Calculated properties

triclinic C12H8S4 (P-1)
functional: r2SCAN+rVV10
average volume per atom: 11.5 A^3/atom
experimental value: volume 11.93 Å³/atom (140 K, diffraction)

tetragonal CsMn4Cl9 (I4_1/a)
functional: r2SCAN+U+rVV10
electron DOS effective mass: 9.2 m0
conduction-band effective DOS at 300 K: 7e+20 per cm³
energy distance to the next-lowest conduction band with the same spin orientation: 0.00 eV
effective mass (holes): 20 m0
hole DOS mass m_dh: 14 m0
effective density of states in the valence band at 300 K: 1.3e+21 per cm³